DFT results

Compound & Space group & System & Theory & Remark & Result & lab value \\
\hline
orthorhombic Ti$_3$Rh & Immm & - & r2SCAN meta-GGA & metallic, and in good metals electrons carry most of the heat & bulk over shear modulus 2.20; longitudinal sound speed 6.11 km/s; transverse sound speed 3.25 km/s; mean sound speed 3.64 km/s; Debye temperature 433 K; minimum lattice thermal conductivity 1.1 W/(m K) & - \\
NiAl3 & Pnma & at 600 K & r2SCAN meta-GGA & - & frequency below which heat is carried (50%) 79 cm-1; frequency below which heat is carried (90%) 206 cm-1 & - \\
cubic K$_2$PbNi(NO$_2$)$_6$ (110) surface & Fm$\bar{3}$ & outermost layer O, subsurface 2 O, 2 N, O and 2 O & r2SCAN+U & - & filled surface states above valence top 1.17 eV; empty surface states below conduction bottom 0.23 eV; tensile surface stress averaged over directions -0.1 N/m & - \\
orthorhombic Ti$_5$Ga & Cmmm & - & SevenNet-0 (machine-learned potential) & doubtful: it relaxed to a cell whose proportions differ from the given one's by over 8% & lowest optical phonon at the zone centre (negative if imaginary) 90.74 cm⁻¹ & - \\
orthorhombic BaSr$_2$S$_3$ & Immm & - & DFT (PBEsol) & - & lowest optical phonon at the zone centre (negative if imaginary) -98.68 cm⁻¹; mean electronic relative permittivity 4.911; long-wavelength refractive index (mean over directions) 2.216 & - \\
SmBi & Fm-3m & - & r2SCAN+rVV10 & - & volume 33 Å³ per atom & volume 32.19 Å³/atom (diffraction) \\
orthorhombic ScZr$_5$ & Amm2 & - & r2SCAN meta-GGA & - & states at the Fermi level 0.70 per eV per atom & - \\
kurgantaite (SrCaB$_5$O$_9$Cl·H$_2$O) & - & p-type conduction & HSE06 + SOC & - & Seebeck coefficient at 900 K (doping 1e+18 per cm³) 789 μV/K; Seebeck coefficient at 900 K (doping 1e+19 per cm³) 590 μV/K; Seebeck coefficient at 900 K (doping 1e+20 per cm³) 392 μV/K; Seebeck coefficient at 900 K (doping 1e+21 per cm³) 192 μV/K & - \\
Ba4IrCuZn2 & P-6m2 & - & r2SCAN+rVV10 & - & electrons per atom (filled shells, Ba 5p) 6.0; band centre from the Fermi level (filled shells, Ba 5p) -14.23 eV; electrons per atom (filled shells, Ir 5d) 8.8; band centre from the Fermi level (filled shells, Ir 5d) -2.04 eV; electrons per atom (filled shells, Cu 3d) 9.9; band centre from the Fermi level (filled shells, Cu 3d) -3.09 eV & - \\
aluminum(110) deposited on BaCu$_2$Se$_2$(100), fit 2 & - & - & r2SCAN+rVV10 & this method failed a lab check: work of separation & work of separation 1.74 J/m² & - \\
monoclinic Tl$_3$AcNp$_2$Te$_6$ & C2/m & - & r2SCAN+rVV10 & - & site moments (Np) 3.85 μB & - \\
TaNbMoFe & F-43m & - & r2SCAN meta-GGA & - & states at the Fermi level 0.48 per eV per atom & - \\